Simulation summary

Cs₂LuYSi₂S₈ (P2₁, no. 4); PBEsol ΔSCF, scaled to measurement; predicted lowest Ce³⁺ 4f → 5d excitation energy: 2.93 eV
Rb₂Ba₆Sb₅HO (I4/mcm, no. 140); r2SCAN and r2SCAN+rVV10; static k value: 14.5
film of aluminum antimonide (100) on cadmium tin arsenide (100), fit 3; r2SCAN+rVV10; ideal work of separation: 1.86 J m⁻²; shortest interfacial contact distance: 2.45 Å
ordered Cs₀.₅Na₀.₅Cl (P4/nmm, no. 129); MACE-MPA-0+D3(BJ) (machine-learned potential); lowest zone-center optical phonon frequency (negative if imaginary): 31.08 cm⁻¹
Na₃(CO₃)F (R3̄c, no. 167); r2SCAN; CBM effective mass: 0.60 m0
Ti₃BrCl₇ (P1, no. 1); r2SCAN+U+rVV10; average Bader charge of Ti: 1.79 e; average Bader charge of Br: -0.62 e; average Bader charge of Cl: -0.68 e
Sr₃PdZn (P2₁/m, no. 11); r2SCAN; DOS at the Fermi level: 0.83 per eV per atom
YNbO₄ (P2/c, no. 13), conduction-band electrons; r2SCAN with spin–orbit coupling; Seebeck coefficient at 900 K and a carrier concentration of 1e+18 cm⁻³: -796 μV K⁻¹; Seebeck coefficient at 900 K and a carrier concentration of 1e+19 cm⁻³: -598 μV K⁻¹; Seebeck coefficient at 900 K and a carrier concentration of 1e+20 cm⁻³: -400 μV K⁻¹; Seebeck coefficient at 900 K and a carrier concentration of 1e+21 cm⁻³: -207 μV K⁻¹